Calculated properties

| Formula | Symmetry | Functional | Remark | Result | expt. |
|---|---|---|---|---|---|
| non-crystalline Al₃₆.₇Hf₂.₈O₆₀.₆ | - | r²SCAN+rVV10 | a learned potential made the glass | vibrational entropy (300 K) 1.62 k_B per atom; E_ZPE 89.3 meV atom⁻¹ | - |
| Rh4Zn3Ge | P4/mmm | r²SCAN, harmonic, at constant volume | - | harmonic heat capacity C_V at 298 K (r2SCAN) 188.0 J/(mol K) | - |
| scandium carbide (Sc₄C₃) | I4̄3d | r2SCAN meta-GGA | - | volume V at T = 300 K 13.50 Å³/atom; density at 300 K 3.79 g/cc; static bulk modulus 118 GPa; bulk modulus at 0 K 115 GPa; bulk modulus at 300 K 113 GPa; isobaric heat capacity at 300 K 139.3 J/(mol K) | bulk modulus 157 GPa |
| Zr-Rh-Ir-Sn compound ZrRhIrSn | I4̄m2 | r2SCAN meta-GGA | - | E_hull 36 meV atom⁻¹; atomisation energy per atom 6.15 eV per atom; DOS at E_F 0.19 per eV per atom; unrenormalized Sommerfeld coefficient γ_0 1.76 mJ/(mol K²); ρ_calc 12.32 g/cc; E_form (SOC) -0.757 eV per atom | - |
| Zr2MnGa8 | P4/mmm | r2SCAN meta-GGA | - | E_hull 35 meV atom⁻¹; atomisation energy per atom 3.79 eV per atom; DOS at E_F 0.33 per eV per atom; unrenormalized Sommerfeld coefficient γ_0 8.6 mJ/(mol K²); ρ_calc 7.16 g/cc | - |
| Ca-In compound Ca₃In₁₁ | Immm | r2SCAN meta-GGA | - | atomisation energy per atom 2.68 eV per atom; DOS at E_F 0.35 per eV per atom; unrenormalized Sommerfeld coefficient γ_0 11.6 mJ/(mol K²); ρ_calc 6.06 g/cc | - |
| calcium rhodium indium arsenide (Ca₂Rh₄InAs₃) | P4̄m2 | r2SCAN meta-GGA | - | E_hull 82 meV atom⁻¹; atomisation energy per atom 4.48 eV per atom; DOS at E_F 0.38 per eV per atom; unrenormalized Sommerfeld coefficient γ_0 9.0 mJ/(mol K²); ρ_calc 7.51 g/cc | - |
| AsB₂Nb₄Sn | P6̄m2 | r2SCAN meta-GGA | - | E_hull 42 meV atom⁻¹; atomisation energy per atom 6.17 eV per atom; DOS at E_F 0.36 per eV per atom; unrenormalized Sommerfeld coefficient γ_0 6.80 mJ/(mol K²); ρ_calc 7.76 g/cc; E_form (SOC) -0.646 eV per atom | - |
| amorphous tantalum-titanium (76 at.% Ta and 24 at.% Ti) | - | r2SCAN meta-GGA | a learned potential made the glass; some cells are partly ordered | electronic density of states at the Fermi energy 0.95 per eV per atom; unrenormalised electronic heat capacity coefficient 2.6 ×10⁻⁴ k_B/K per atom | - |
| Co-Ni-Al compound CoNiAl₅ | R3m | PBEsol+DMFT | - | γ_el 13.125 mJ/(mol K²) | - |
| non-crystalline Si₃₄.₇B₅.₂O₂₅.₈N₃₄.₃ | - | r²SCAN+rVV10 | a learned potential made the glass | vibrational entropy (300 K) 1.31 k_B per atom; E_ZPE 112 meV atom⁻¹ | - |
| Ni-Zn compound Ni₄Zn₉ | I4̄3m | r2SCAN meta-GGA | - | E_hull 68 meV atom⁻¹; atomisation energy per atom 2.60 eV per atom; DOS at E_F 0.57 per eV per atom; unrenormalized Sommerfeld coefficient γ_0 17.6 mJ/(mol K²); ρ_calc 8.19 g/cc | - |